Calculated properties

| Compound | Space group | Functional | Enthalpy of formation [eV atom⁻¹] | experiment |
|---|---|---|---|---|
| Pd4Cu2Zn3 | P-3m1 | r²SCAN | -0.38 | - |
| BaCoTe3 | P63/mmc | r²SCAN | -0.71 | - |
| Ti5WRu6 | Immm | r²SCAN | -0.65 | - |
| Mg4AlSn | P4/mmm | r²SCAN | -0.05 | - |
| Sc2BiSe | Pmmn | HSE06 | -1.27 | - |
| Ba2CuSi2O7 | P-421m | r²SCAN+U | -2.90 | - |
| Cu2NiSn | Fm-3m | r²SCAN+rVV10, corrected for spin-orbit coupling | 0.06 | Cu2NiSn (alloy, Fm-3m): formation enthalpy = -56.39 kJ/mol (298 K, tin solution drop calorimetry) |
| La8YMg2 | C2/m | r²SCAN | -0.01 | - |
| PdMo13S26 | P-3 | HSE06+D3 | -0.92 | - |
| Ba6Au3In | Amm2 | r²SCAN | -0.56 | - |
| Ba3Er2P4S16 | Pbcn | HSE06 | -1.32 | - |
| NbMo2 | Fd-3m | r²SCAN+rVV10 | 0.10 | - |
| Be2Si2AsP3 | C2 | r²SCAN+rVV10 | -0.41 | - |
| Rb2Mg2PBi | P4mm | r²SCAN | -0.66 | - |
| Nb2Ru3In | P4/mmm | r²SCAN+rVV10 | -0.30 | - |
| HfTiN2 | I41/amd | r²SCAN | -1.89 | - |